First-principles data

| formula | symmetry | system | functional | result | lab value |
|---|---|---|---|---|---|
| α-Mg | - | P = 0.5 GPa | PET-OMAD-S (machine-learned potential) | elastic tensor component C44 19.04 GPa; Poisson's ratio (Voigt–Reuss–Hill average) 0.269; aggregate compressional wave velocity VP 5.955 km/s; shear sound speed (polycrystalline) 3.347 km/s; Debye temperature from elastic constants 395.1 K | Mg (P63/mmc): C44 = 16.3 GPa (at room temperature, on a single crystal); Mg (P63/mmc) at ambient pressure: Poisson's ratio = 0.29 (>99% pure), longitudinal speed of sound = 5.77 km/s (ultrasonic), transverse speed of sound = 3.05 km/s (polycrystal, 295 K), Debye temperature = 400 K (calorimetric, low-temperature limit) |
| trigonal CdZn2Se2Te | P3m1 | - | Stillinger-Weber (force field) | elastic tensor component C44 23.27 GPa; Poisson's ratio (Voigt–Reuss–Hill average) 0.304; aggregate compressional wave velocity VP 4.229 km/s; shear sound speed (polycrystalline) 2.243 km/s; Debye temperature from elastic constants 251.4 K | - |
| rhombohedral ordered In0.5Ga0.5O | R-3m | - | PET-OMAD-S (machine-learned potential) | elastic tensor component C44 58.04 GPa; Poisson's ratio (Voigt–Reuss–Hill average) 0.255; aggregate compressional wave velocity VP 5.765 km/s; shear sound speed (polycrystalline) 3.305 km/s; Debye temperature from elastic constants 467.9 K | - |
| hexagonal CuBaAs | P-6m2 | - | PBEsol | elastic tensor component C44 31.63 GPa; Poisson's ratio (Voigt–Reuss–Hill average) 0.241; aggregate compressional wave velocity VP 4.140 km/s; shear sound speed (polycrystalline) 2.419 km/s; Debye temperature from elastic constants 276.4 K | - |
| chalcopyrite LiInTe2 | - | - | PBEsol | elastic tensor component C44 14.91 GPa; frequency of the highest optical mode at Γ in the computed cell 328.5 cm⁻¹; Poisson's ratio (Voigt–Reuss–Hill average) 0.325; aggregate compressional wave velocity VP 2.874 km/s; shear sound speed (polycrystalline) 1.463 km/s; Debye temperature from elastic constants 153.1 K | - |
| tetragonal NiAgRu2 | I4/mmm | - | PET-OMat-S (machine-learned potential) | elastic tensor component C44 85.21 GPa; Poisson's ratio (Voigt–Reuss–Hill average) 0.367; aggregate compressional wave velocity VP 5.104 km/s; shear sound speed (polycrystalline) 2.337 km/s; Debye temperature from elastic constants 325.9 K | - |
| ZrCoAs | F-43m | - | LDA | elastic tensor component C44 86.12 GPa; Poisson's ratio (Voigt–Reuss–Hill average) 0.277; aggregate compressional wave velocity VP 6.149 km/s; shear sound speed (polycrystalline) 3.414 km/s; Debye temperature from elastic constants 453.0 K | - |
| Mg2Ni3N | R-3m | - | SevenNet-0 (machine-learned potential) | elastic tensor component C44 41.09 GPa; Poisson's ratio (Voigt–Reuss–Hill average) 0.335; aggregate compressional wave velocity VP 6.284 km/s; shear sound speed (polycrystalline) 3.131 km/s; Debye temperature from elastic constants 464.2 K | - |